First-principles data

r2SCAN+U run on monoclinic Cs2NaCoF6 (C2/m) finished: elastic constant (C44) = 10.4 GPa, elastic constant (C55) = 19.1 GPa, elastic constant (C66) = 15.0 GPa, elastic constant (C15) = 2.6 GPa, elastic constant (C25) = -2.6 GPa, elastic constant (C35) = 0.1 GPa
DFT-r2SCAN run on rhombohedral Ti4SiN3(01-18) surface (R-3m) finished: surface energy = 1.59 J/m2
DFT-r2SCAN run on CuPt-ordered GaAlAs2 (R3m) finished: rms displacement along one axis at 0 K (Ga) = 0.043 Å, rms displacement along one axis at 0 K (Al) = 0.051 Å, rms displacement along one axis at 0 K (As) = 0.040 Å
DFT-HSE06 run on rhombohedral ThNpS2 (R-3m) finished: calculated band gap = 0.00 eV
DFT-r2SCAN run on Ca4Al6WO16 (I-4) finished: distance to the next valence band = 0.05 eV
r2SCAN+U run on tetragonal AlVAsO6 (P42nm) finished: energy above hull = 0.0 meV/atom, density = 4.98 g/cm³
DFT-r2SCAN run on CaEu(CN2)Cl2 (Cm) finished: electron density of states mass = 2.3 m_e, effective density of conduction states at 300 K = 8.7e+19 per cm³, distance to the next conduction band of its spin = 0.45 eV, distance to the conduction bottom of the other spin = 0.31 eV, hole density of states mass = 22 m_e, effective density of valence states at 300 K = 2.5e+21 per cm³
DFT-PBEsol run on YNi3Cu2 (P6/mmm), +1.5% biaxial strain in the (0001) plane, other dimensions held finished: lowest optical phonon at the zone centre (negative if imaginary) = 60.82 cm⁻¹
G0W0+BSE run on orthorhombic SO2 (Aea2), +1% uniaxial strain parallel to [010] finished: binding energy of the lowest direct exciton = 4.121 eV, energy of the lowest bright exciton = 3.516 eV, refractive index at 589 nm with excitons = 1.513; vs measured: SO2 (Aea2): refractive index = 1.48 (film, at 670 nm, 85 K, two-angle laser interferometry)
HSE06 + spin-orbit coupling run on orthorhombic Ag2GeO3 (Cmc21), holes finished: Seebeck coefficient at 300 K (doping 1e+18 per cm³) = 597 μV/K, Seebeck coefficient at 300 K (doping 1e+19 per cm³) = 400 μV/K, Seebeck coefficient at 300 K (doping 1e+20 per cm³) = 215 μV/K, Seebeck coefficient at 300 K (doping 1e+21 per cm³) = 93 μV/K
DFT-r2SCAN run on trigonal Cu2SrSe2 (P-3m1) finished: volume = 21.2 Å³/atom
MACE-MPA-0 (machine-learned potential) run on orthorhombic TaNi3AlGa (Pmma) finished: energy of formation = -0.43 eV/atom
r2SCAN+rVV10 run on monoclinic CsGa3S5 (P21/c) finished: highest phonon frequency = 428 cm-1, mean phonon frequency = 207 cm-1, Debye temperature of the mean phonon frequency = 398 K, widest phonon gap = 33 cm-1, zero point energy = 38.6 meV/atom, isochoric specific heat at 298 K = 0.402 J/(g K)
DFT-r2SCAN run on BaMgB2O5 (P21/c) finished: gap slope with pressure = 91.2 meV/GPa, calculated gap slope with log volume = -6.04 eV, calculated least direct gap slope with log volume = -5.94 eV, hydrostatic bulk modulus = 66.2 GPa
r2SCAN0 run on LiH (Fm-3m) finished: lattice constant a = 3.993 Å; vs measured: a = 4.085 Å (rock salt, X-ray diffraction)
r2SCAN+rVV10 run on orthorhombic CsI3 (Pnma) finished: field gradient Vzz (Cs) = -1.81 ×10²¹ V/m², field gradient's asymmetry (Cs) = 0.51, quadrupole coupling size (Cs) = 0.150 MHz, highest NQR line (Cs) = 0.031 MHz
DFT-r2SCAN run on KAuF6 (R-3m) finished: electron density of states mass = 12 m_e, effective density of conduction states at 300 K = 1.1e+21 per cm³, distance to the next conduction band = 0.00 eV, hole mass = 4.6 m_e, hole density of states mass = 9.3 m_e, effective density of valence states at 300 K = 7.1e+20 per cm³
r2SCAN+U run on trigonal Sr3Mn2FeO9 (P-3m1) finished: net moment = 0.80 μB/atom
DFT-r2SCAN run on YSc3Ag4 (P4/mmm) finished: mean Bader basin volume (Y) = 17.1 Å³, mean Bader basin volume (Sc) = 12.2 Å³, mean Bader basin volume (Ag) = 28.3 Å³
DFT-PBEsol run on monoclinic CdHg2In3Sb3Te3 (Cm) finished: lowest optical phonon at the zone centre (negative if imaginary) = 24.29 cm⁻¹
r2SCAN+U shifted to the HSE06 gap run on rhombohedral Sr6ScCr(BO3)6 (R-3) finished: refractive index at long wavelengths = 1.74, electronic permittivity = 3.03, refractive index at 589 nm = 1.76, birefringence at long wavelengths = 0.019, birefringence at 589 nm = 0.021, Abbe number = 59
DFT-PBEsol run on ZrTe4 (P4/mcc) finished: elastic constant C33 = 48.21 GPa, elastic constant C44 = 18.37 GPa, Poisson's ratio (Hill average) = 0.190, longitudinal speed of sound in a polycrystal = 3.079 km/s, transverse speed of sound in a polycrystal = 1.905 km/s, elastic Debye temperature = 201.2 K
DFT-r2SCAN run on Be(OH)2 (P41212) finished: distance to the next valence band = 0.00 eV
DFT-r2SCAN run on rhombohedral BaAu6Al (R-3m) finished: field gradient Vzz (Ba) = -5.45 ×10²¹ V/m², field gradient's asymmetry (Ba) = 0.00, quadrupole coupling size (Ba) = 31.1 MHz, highest NQR line (Ba) = 15.5 MHz, field gradient Vzz (Al) = 5.20 ×10²¹ V/m², field gradient's asymmetry (Al) = 0.00
PBEsol+DMFT at 600 K with U = 10 eV, paramagnetic run on O1-CoO2, u: 10.0, double counting: following, kelvin: 600 finished: paramagnet's gap by DMFT = 0.0 eV, mass enhancement by DMFT = 2.10, electronic heat capacity coefficient γ by DMFT, per formula unit = 20.6 mJ/(mol K²), paramagnet's largest lasting local moment along one axis by DMFT = 0.70 μB, largest instantaneous local moment along one axis by DMFT = 1.59 μB
DFT-r2SCAN run on trigonal Sr3YAl8 (P3m1) finished: density = 3.472 g/cm³, mean distance to the nearest neighbour = 3.010 Å, lattice constant a = 5.802 Å, lattice constant c = 9.313 Å, mean distance from the Sr site to its 16 nearest neighbours = 3.425 Å
SevenNet-l3i5 (machine-learned potential) run on Na2BaSrB2O6 (C2/m), C2/m order with 40% unlike pairs finished: energy of formation = -2.53 eV/atom
DFT-r2SCAN run on ScOs5Al7 (I4mm) finished: energy of formation = -0.57 eV/atom
DFT-r2SCAN run on diamond cubic Si, Sn–H defect pair (Sn(Si)–H(i)) finished: metastable transition level above valence band (+1/0) = 0.52 eV, metastable transition level above valence band (0/-1) = 0.37 eV
r2SCAN shifted to the HSE06 gap run on double perovskite Ba2CdWO6 finished: refractive index at long wavelengths = 2.09, electronic permittivity = 4.37, refractive index at 589 nm = 2.14, Abbe number = 29, onset of direct absorption at 1 per μm = 4.84 eV, calculated onset above band gap = 0.28 eV
DFT-HSE06 run on D022 TaPd3 finished: lowest optical phonon at the zone centre (negative if imaginary) = 121.0 cm⁻¹
DFT-HSE06 run on Cs3PmDy2Te6 (C2/m) (remark: 4f levels left out) finished: calculated least direct gap = 2.49 eV, calculated band gap with spin-orbit coupling = 1.58 eV, calculated least direct gap with spin-orbit coupling = 2.36 eV